First-principles data

Compound	Symmetry	System	Functional	Remark	Result	experiment
La6ReO12	R-3, no. 148	-	r²SCAN shifted to the HSE06 gap	-	calculated absorption onset relative to the band gap 0.10 eV; energy at which direct absorption first reaches 10 per micrometre 4.25 eV; direct absorption coefficient at 589 nm 0.00 per μm; maximum theoretical PV efficiency for a 0.5-micrometer-thick absorber (direct absorption only) 6.1 %	-
SrTi2O5	C2	-	DFT-r2SCAN	-	number of electrons in occupied 3d states per Ti atom 2.0; Ti 3d-band center vs. VBM (occupied states) -3.36 eV; number of electrons in occupied 2p states per O atom 5.0; O 2p-band center vs. VBM (occupied states) -2.51 eV	-
CrSCl	Pmmn	-	r²SCAN+rVV10	-	ΔE_hull 0.0 meV atom⁻¹; atomization energy per atom 4.01 eV atom⁻¹; density 3.32 g/cm^3	-
CaSn	Cmcm, no. 63	-	DFT-r2SCAN	-	g(E_F) 0.41 per eV per atom	-
cubic perovskite CsSnCl3	-	-	r²SCAN+rVV10	-	volume per atom 33.6 A^3/atom	volume = 33.35 Å³/atom (diffraction)
MgAl4As4Te	P21, no. 4	-	DFT-HSE06	-	calculated E_g 2.54 eV	-
NbRu2Pt	P4/mmm, no. 123	-	DFT-r2SCAN	-	C11 470 GPa; C12 186 GPa; C13 221 GPa; C33 425 GPa; C44 222 GPa; C66 203 GPa	-
CoInTaSe3	P21/m, no. 11	-	DFT-r2SCAN	-	electric field gradient V_zz at Co 5.04 ×10²¹ V/m²; η of the EFG at Co 0.86; size of the Co NMR quadrupolar coupling C_Q 51.2 MHz; highest-frequency Co NQR line 10.1 MHz; electric field gradient V_zz at In -4.06 ×10²¹ V/m²; η of the EFG at In 0.97	-
HfZrPdCu	Amm2, no. 38	-	DFT-r2SCAN	-	volume per atom 18.0 A^3/atom	-
La6NO5	C2/m, no. 12	(010) slab, 16.3 Å film	HSEsol	-	vacuum work function 2.85 eV	-
Cl	Pbca, no. 61	-	HSE06+BSE	-	lowest direct exciton binding energy 1.587 eV	-
Ba3Sc2O5Se	P4/mmm	at 300 K	DFT-r2SCAN	-	100 × F_cubic/F_harmonic at classical thermal displacements 14; 4ph percentage of the scattering rate of heat-carrying modes 11; percentage of κ_lat carried by phonon coherences 6	-
AgAlSe2	P3m1, no. 156	+0.75% uniaxial strain along [1-100]	PBE0	-	lowest zone-center optical phonon frequency (negative if imaginary) 37.71 cm-1	-
BiS2	C2/m, no. 12	-	r²SCAN + spin-orbit coupling	The undoped crystal's own electrons and holes change the coefficient by 10 μV/K or more up to 10¹⁸ per cm³ at 900 K, and the second set's often at heavier doping and lower temperature too. Those values hang on the gap, and on giving electrons and holes the same relaxation time. r2SCAN usually makes a gap too narrow. HSE06 gives these bands a gap of 1.47 eV	undoped electrical conductivity over relaxation time along the best-conducting direction at 600 K 0.00085 ×10¹⁸ per Ω m s; undoped electrical conductivity over relaxation time along the best-conducting direction at 900 K 0.050 ×10¹⁸ per Ω m s; σ/τ (no doping, second principal direction, T = 600 K) 0.00035 ×10¹⁸ per Ω m s; σ/τ (no doping, second principal direction, T = 900 K) 0.020 ×10¹⁸ per Ω m s; undoped σ/τ along the least conducting axis at 600 K 0.00017 ×10¹⁸ per Ω m s; undoped σ/τ along the least conducting axis at 900 K 0.012 ×10¹⁸ per Ω m s	-
NaBiS2	R-3m, no. 166	-	r²SCAN shifted to the HSE06 gap + spin-orbit coupling	-	refractive index at 589 nm (E ⊥ c) 4.02; refractive index along the c axis at 589 nm 3.28	-
LaPt2Zn9	I41/amd	-	DFT-r2SCAN	-	orbital-resolved DOS at E_F for La 5d (eV⁻¹ per La atom) 1.07; orbital-resolved DOS at E_F for La 4f (eV⁻¹ per La atom) 0.16; orbital-resolved DOS at E_F for Pt 5d (eV⁻¹ per Pt atom) 0.29; orbital-resolved DOS at E_F for Zn 3d (eV⁻¹ per Zn atom) 0.010	-